First-principles data

crystal	space group	case	method	remark	result	experiment
Ca1 Ga1 Mg2 N3	R3m, No. 160	-	r2SCAN	-	calculated density 3.78 g/cm^3; atomisation energy per atom 4.09 eV atom⁻¹	-
Ag1 Au1 Br2	C2, No. 5	-	HSE06	-	calculated Eg (direct) 3.33 eV	-
B2 O7 Si2	C2, No. 5	-	r2SCAN	-	atomic volume 10.9 Å³/atom	-
P1 W1	P-6m2, No. 187	-	PET-OMAD-S (machine-learned potential)	-	elastic stiffness coefficient c44 188.4 GPa; ν (Hill average) 0.282; longitudinal acoustic velocity (polycrystalline average) 5.723 km/s; speed of sound (shear waves, polycrystal) 3.153 km/s; θD^el 431.6 K	P1 W1 (Pnma): Debye temperature = 472 K (single crystal, calorimetric, low-temperature specific heat)
K2PdBr4	P4/mmm	+2% uniaxial strain along [001]	WC	-	electron effective mass m* 0.77 m₀	-
Ba1 La1 Nb1 O6 V1	Pccm, No. 49	-	r2SCAN	-	net magnetic moment μ 0.00 Bohr magnetons per atom	-
RaCd2As2	I4/mmm	-	r2SCAN	-	calculated density 7.23 g/cm^3; signed distance to the hull of all other phases (positive above) 24 meV/atom; atomisation energy per atom 2.58 eV atom⁻¹	-
Hf2 N4 Ti1 V1	I4/mmm, No. 139	-	PET-OMat-S (machine-learned potential)	not the ground state	elastic stiffness coefficient c44 95.77 GPa; ν (Hill average) 0.271; longitudinal acoustic velocity (polycrystalline average) 6.460 km/s; speed of sound (shear waves, polycrystal) 3.621 km/s; θD^el 545.0 K	-
TiMo	Pm-3m	on the lattice of TiRu	revPBE	-	calculated band gap Eg 0.00 eV	-
LiPbOBr	P4/nmm	-	HSE06+D3	-	calculated Eg (direct) 2.89 eV; calculated density 6.25 g/cm^3; signed distance to the hull of all other phases (positive above) 124 meV/atom	-
La3YO6	P3m1	-	PBEsol	-	atomic volume 15.3 Å³/atom	-
Ge2 Mg1 Nd2	P4/mbm, No. 127	-	PBE	-	calculated density 6.17 g/cm^3; signed distance to the hull of all other phases (positive above) -28 meV/atom; DOS at the Fermi level 0.40 per eV per atom	-
PrPd2Si2	I4/mmm	-	r2SCAN	4f moments left out	net magnetic moment μ 0.00 Bohr magnetons per atom	-
antifluorite Na2S	-	+2% equibiaxial strain in (001), other strain components zero	rVV10	-	calculated band gap Eg 2.15 eV	-
Nb1 Re1 V2 Zr2	C2/m, No. 12	(010) in-plane biaxial strain of -1.5%	PET-MAD-S 1.6 (machine-learned potential)	-	elastic strain energy 6.634 meV/atom; average in-plane stress (σxx + σyy)/2 (tensile > 0) -4.033 GPa	-
Al1 B1 N1 P1	R3m, No. 160	shear strain of +3% between the [1-100] and [0001] directions	PET-MAD-S 1.6+D3(BJ) (machine-learned potential)	-	elastic strain energy 2.643 meV/atom; σ_shear 2.516 GPa	-